DFT results

HSE06+D3 predicts that VSe7F48 (R-3) has a volume per atom of 14.7 Å3/atom.

r2SCAN meta-GGA gives YMgFe4 (F-43m) a 4d-projected local density of states at the Fermi level per eV per yttrium atom of 0.40 and a 3d-projected local density of states at the Fermi level per eV per iron atom of 0.54.

r2SCAN meta-GGA gives BaAgAu2 (R-3m) a C_abs/V of a small sphere in water (400–700 nm) of 24 μm²/μm³ and a C_abs/V of a small sphere in water (700–1350 nm) of 5.4 μm²/μm³.

HSE06 hybrid DFT gives K3As (P63/mmc) a calculated E_gap of 0.74 eV.

HSE06 hybrid DFT gives B4H10 (P21/c) a calculated direct band gap of 7.40 eV and a calculated E_g (with SOC) of 7.26 eV.

MACE-MPA-0+D3(BJ) (machine-learned potential) predicts that Ca2AlBiO6 (P21/c) has a formation energy from the elements of -2.54 eV/atom.

r2SCAN meta-GGA gives CaNi4Zn (P-6m2) a lightness in the CIE L*a*b* color space of 83, a redness (a*) of 0.00, a b* value of 7 and a C* value in CIELAB color space of 7.

r2SCAN meta-GGA gives HfAuZn2 (P4/mmm) a magnitude of the Zn quadrupole coupling constant of 12.1 MHz and a max. NQR freq. (Zn) of 3.62 MHz.

linear response in r2SCAN predicts that Si2B (I41/amd) (spin-orbit: if heavy) has a λ of 0.42.

MS2 gives TiFe (Pm-3m) a volume per atom of 12.7 Å3/atom. Measurements on TiFe (Pm-3m) find a volume of 13.18 Å³/atom (diffraction).

DFT (PBEsol) gives Ca2VO4 (I4/mmm) a density of 3.974 g/cc, a ⟨d_NN⟩ of 1.993 Å, a lattice parameter a of 3.704 Å, a lattice parameter c of 11.88 Å and a mean distance d_avg of the 9 nearest atoms from the Ca site of 2.547 Å.

r2SCAN meta-GGA predicts that Sc2CrAlC (P4/mmm) has an average net Bader charge per Sc atom of 1.54 e, an average net Bader charge per Cr atom of 0.41 e, an average net Bader charge per Al atom of -1.37 e and an average net Bader charge per C atom of -2.12 e.